Calculated properties

SrHgSe2 (Pmc21) by r2SCAN+rVV10 → ρ_calc 6.56 g cm⁻³, energy relative to the most stable decomposition products 15 meV per atom, E_coh per atom 3.33 eV per atom
D022 titanium trialuminide, +0.8% strain applied along the [001] axis by EAM (force field) (remark: doubtful: it relaxed to a cell whose proportions differ from the given one's by over 8%) → lowest zone-centre optic mode frequency (negative when imaginary) 220.8 cm-1
KNa2Bi (Fm-3m) by the RPA on formation and cohesion (on PBEsol's orbitals) → compound formation energy from RPA total energies -0.49 eV per atom, RPA atomization energy per atom 1.83 eV per atom
ordered K0.5Na1.5ThP2 (P-3m1) by r2SCAN+rVV10 → ρ_calc 4.56 g cm⁻³, energy relative to the most stable decomposition products 117 meV per atom, E_coh per atom 4.02 eV per atom
KHgF3 (Pm-3m) by DFT-r2SCAN → ρ_calc 5.34 g cm⁻³, energy relative to the most stable decomposition products 52 meV per atom, E_coh per atom 2.91 eV per atom
Li2SiTeO6 (C2221) by r2SCAN+rVV10 → bulk elastic modulus 112 GPa
BaAlO(BO3) (Cccm) by DFT-r2SCAN → magnetization M 0.0 μB/atom
Ta2Re (P-3m1) by DFT-r2SCAN → root mean square Fermi velocity 7.44 10⁵ m/s
LiBaAs (P-6m2), at 1.5 GPa by DFT-r2SCAN → hole effective mass (harmonic mean over directions) 0.230 m0
BaHgGeSe4 (Ama2) by r2SCAN+rVV10 → shear elastic modulus 15 GPa, tensile modulus 39 GPa
2H-silicon carbide, wurtzite starting geometry by DFT-PBEsol → lowest zone-centre optic mode frequency (negative when imaginary) 253.3 cm-1, orientation-averaged phonon thermal conductivity at 300 K 485.1 W m⁻¹ K⁻¹, κL perpendicular to c at 300 K 508.3 W m⁻¹ K⁻¹, lattice contribution to the c-axis thermal conductivity at 300 K 438.5 W m⁻¹ K⁻¹, directionally averaged lattice thermal conductivity at 300 K without isotope scattering 549.2 W m⁻¹ K⁻¹ [lab value: SiC (4H, P63mc): thermal conductivity = 345 W/(m K) (single crystal, along c, 300 K, semi-insulating); SiC (6H, P63mc): thermal conductivity = 4.9 W/(cm K) (298 K), thermal conductivity = 490 W/(m K) (single crystal, in the basal plane, 300 K, high purity)]
KZrVF7 (Pnna) by r2SCAN+U → volume 14 Å^3/atom [lab value: volume = 14.17 Å³/atom (diffraction)]
ZnSnN2 (P-6m2) by DFT-PBEsol (remark: doubtful) → electronic density of states near the Fermi level (within about 0.2 eV) 0.107 states/eV per atom
In4AsN3 (P-43m), +0.75% strain applied along the [111] axis by PET-MAD-S 1.6 (machine-learned potential) → lowest zone-centre optic mode frequency (negative when imaginary) 89.88 cm-1
Ni2(BO3)(BrO3) (R3) by r2SCAN+U → calculated smallest valence-to-conduction band separation at the same k-point 3.58 eV
BaCuAu (P63/mmc), wavelength: 633, thickness: 10 by DFT-r2SCAN → minimum plasma frequency over polarization directions 3.33 eV, second-largest principal plasma energy ħω_p as a fraction of the largest 1, optical reflectivity at a wavelength of 633 nm 51 %, localized surface plasmon resonance quality factor −ε1/ε2 at 633 nm 0.25, CIELAB lightness 74, CIELAB a* 7
Fe4Co5Ge3 (Imm2), double counting: fixed, kelvin: 600 by PBEsol+DMFT at 600 K with a fixed double counting, paramagnetic → energy gap from paramagnetic DMFT 0.0 eV, max. long-lived local moment mz (DMFT, PM phase) 2.5 μB, largest single-axis instantaneous local moment from dynamical mean-field theory 2.75 μB
Rh2ZnH2 (I4/mmm) by DFT-r2SCAN → ρ_calc 9.69 g cm⁻³, energy relative to the most stable decomposition products 2 meV per atom, E_coh per atom 3.58 eV per atom, electronic DOS g(EF) 0.37 per eV per atom
sphalerite (zinc sulphide), +2.4% (001) biaxial strain, out-of-plane dimension fixed by DFT-r2SCAN → calculated Eg^dir 2.438 eV [lab value: unstrained ZnS (zincblende, F-43m): band gap = 3.66 eV (300 K)]
YZn2SbO6 (R3) by DFT-HSE06 → formation energy from the elements -2.0 eV per atom
hcp elemental silver (P63/mmc), uniaxially strained by +3% along [1-100], zero transverse strain by revPBE → lowest zone-centre optic mode frequency (negative when imaginary) 66.82 cm-1
NbZn2 (Fd-3m) by PET-MAD-S 1.6 (machine-learned potential) → polycrystalline longitudinal sound velocity 5.327 km/s, polycrystalline transverse sound velocity 2.970 km/s, Debye characteristic temperature from elastic data 401.0 K
Pb3Nb4O13 (R3m) by DFT-r2SCAN → ρ_calc 6.66 g cm⁻³, energy relative to the most stable decomposition products 9 meV per atom, E_coh per atom 6.03 eV per atom
KCo2In9 (P6/mmm) by DFT-PBEsol → volume 23 Å^3/atom [lab value: volume = 23.63 Å³/atom (293 K, diffraction)]